r2SCAN gives lead at the aluminum position in Ni3ZnAl2 (P4/mmm, No. 123) (1 in 8) a lattice constant a of 2.881 Å, a lattice constant c of 8.773 Å, a mean distance from the doped site to its 8 nearest neighbours of 2.619 Å and a change in volume per atom of 3.915 %. r2SCAN predicts that monoclinic niobium ditelluride (C2/m, No. 12) (+1.5% biaxial strain in the (010) plane) has a lattice constant a of 15.28 Å, a lattice constant b of 3.670 Å, a lattice constant c of 9.750 Å, a density of 6.828 g/cm³, a mean distance to the nearest neighbour of 2.754 Å and a shortest distance from Te to its first shell of neighbours of 2.682 Å. In the lab, NbTe2 (distorted 1T (1T') monoclinic, C2/m) shows a = 19.39, b = 3.642, c = 9.375 Å (300 K, X-ray diffraction, on the paper's own axes). In the lab, unstrained NbTe2 (C2/m) shows a density of 7.6 g/cm³. vdW-DF-cx predicts that sapphire (aluminium oxide) has a lattice constant a of 4.786 Å and a lattice constant c of 13.041 Å. Experiment gives it a = 4.759 Å (sapphire, single crystal).